* AgBi(SeO4)2 [I-4]: r2SCAN shifted to the HSE06 gap static index of refraction (electronic only) 2.07, high-frequency dielectric constant 4.29, n(589 nm) 2.13, birefringence Δn at long wavelengths 0.020, birefringence value (Δn) at λ = 589 nm 0.018, Abbe value 24
* amorphous 48.1Al2O3–23.7SiO2–14.8HfO2–13.3ZrO2 (mol%): r2SCAN+rVV10 (remark: a learned potential made the glass) specific heat capacity in the harmonic approximation at 100 K 0.187 J g⁻¹ K⁻¹, specific heat capacity in the harmonic approximation at 150 K 0.314 J g⁻¹ K⁻¹, specific heat capacity in the harmonic approximation at 200 K 0.425 J g⁻¹ K⁻¹, specific heat capacity in the harmonic approximation at 250 K 0.515 J g⁻¹ K⁻¹, specific heat capacity in the harmonic approximation at 300 K 0.586 J g⁻¹ K⁻¹, specific heat capacity in the harmonic approximation at 400 K 0.684 J g⁻¹ K⁻¹
* Rb3K2IrO6 [C2/m]: r²SCAN enthalpy of formation -1.31 eV atom⁻¹
* In0.0625Al0.9375As/GaAs0.875P0.125 on GaAs(001): HSE06+SOC conduction band offset ΔEc (positive if lower in the first layer) -0.051 eV, valence band offset ΔEv (positive if lower in the second layer) -0.472 eV, calculated energy gap of the first layer 1.923 eV, calculated energy gap of the second layer 1.401 eV
* Ag3(PO4)2 [P2_1/c]: r2SCAN shifted to the HSE06 gap calculated absorption edge offset above Eg 0.04 eV, direct absorption edge (α = 10 μm⁻¹) 1.60 eV, α_dir(589 nm) 54 per μm, maximum theoretical PV efficiency for a 0.5-micrometer-thick absorber (direct absorption only) 29.8 %
* NaLi3Ce2Se6 [C2/m]: r2SCAN shifted to the HSE06 gap static index of refraction (electronic only) 2.73, high-frequency dielectric constant 7.45, n(589 nm) 3.26, birefringence Δn at long wavelengths 0.266, birefringence value (Δn) at λ = 589 nm 0.384, direct absorption edge (α = 1 μm⁻¹) 1.55 eV
* Li2ZnSnO4 [Pc]: r²SCAN effective hole mass parallel to a 2.9 m0, hole effective mass perpendicular to the ab plane 3.3 m0, b-axis hole effective mass 3.7 m0
* Hf3TiO8 [P-1], Nb on Hf's site, site 2i at 0.22 0.79 0.77: HSE06 (remark: further charges may be stable) E_ZPL (hole capture, initial charge 0) 3.75 eV, Franck-Condon shift dFC for capture of a hole by a center of charge 0 0.81 eV, mean phonon energy Eph for capture of a hole by the 0 charge state 82 meV, lower limit of the Huang-Rhys parameter for hole capture at q = 0 9.9, classical activation energy for non-radiative capture of a hole by the defect with charge 0 2.68 eV, vertical emission energy for radiative hole capture by the 0 state 2.94 eV
* LiTiF5 [C2/c], Pm on Li's site: r2SCAN with HSE06 band edges (remark: further charges may be stable; 4f levels left out) ε(+2/+1) − Ev 5.11 eV, Ec − ε(+2/+1) 1.27 eV
* Ti2Pt4Zn3 [C2/m]: r²SCAN Re εr at 633 nm wavelength 5.6, imaginary dielectric function ε2(633 nm) 25
* ordered Mg0.5Zn0.5O [C2/m], under 8 GPa pressure: HSE06 calculated minimum direct band gap 4.338 eV; vs measured: Mg0.5Zn0.5O (alloy, P63mc): band gap = 4.5 eV (film)
* thallium tetrafluoroberyllate (Tl2BeF4) [Pnma], negative charge carriers (e⁻): HSE06+SOC maximum S²σ/τ at 300 K 8.2 ×10¹⁰ W/(m K² s), maximum S²σ/τ at 600 K 23 ×10¹⁰ W/(m K² s), maximum S²σ/τ at 900 K 34 ×10¹⁰ W/(m K² s)
* Ba3As2S8 [P-3m1], biaxial ε∥ = +1.5%, (0001) plane: mBJ calculated minimum direct band gap 2.242 eV
* K3Na3MnBr8 [R-3m]: r2SCAN+U+rVV10 modulus of the sodium nuclear quadrupole coupling e²Qq/h 0.671 MHz, max. NQR freq. (Na) 0.341 MHz, EFG tensor eigenvalue Vzz for Mn 0.41 ×10²¹ V/m², manganese electric field gradient (EFG) asymmetry parameter 0.00, modulus of the manganese nuclear quadrupole coupling e²Qq/h 3.27 MHz, max. NQR freq. (Mn) 0.982 MHz
* mercury indium selenide (HgIn2Se4) [P-42m]: r2SCAN+rVV10 mass density 6.19 g cm⁻³, decomposition energy (negative if stable) -12 meV atom⁻¹, cohesive energy 2.98 eV atom⁻¹; vs measured: HgIn2Se4 (defect chalcopyrite, I-4): density = 6.3 g/cm³
* ordered Zr0.5Ti0.5Au2 [P4/mmm]: r²SCAN G 42.1 GPa, Young's modulus 116 GPa, Poisson coefficient 0.38, mass density 14.4 g cm⁻³, K 158 GPa, universal elastic anisotropy (AU) 10